DFT results

Formula; Space group; Case; Theory; Computed E_g [eV]; experimental value
NaIrS2; P-3m1; -; HSEsol; 2.15; -
chalcopyrite AgInS2; I-42d; -4.5% biaxial strain in the (001) plane; LDA; 0.30; unstrained AgInS2 (chalcopyrite, I-42d): band gap = 1.9 eV (direct, at unspecified low temperature, electroreflectance)
silver aluminium sulfide; P3m1, trigonal; -; HSE06; 2.86; AgAlS2 (I-42d): band gap = 3.13 eV (single crystal, room-temperature gap)
K4BeP2; R-3m; -; r2SCAN; 1.55; -
HfRuCuSi₂; I4̄m2, tetragonal; +0.75% biaxial strain parallel to (001); r2SCAN; 0.00; -
C₄H₁₄N₂O₆P₂Zn₂; P2₁/c, monoclinic; -; HSE06; 7.07; -
PbSn₉O₂₀; Cmmm, orthorhombic; -; HSE06; 2.41; -
β-sodium ferrite; -; -; HSE06; 4.66; -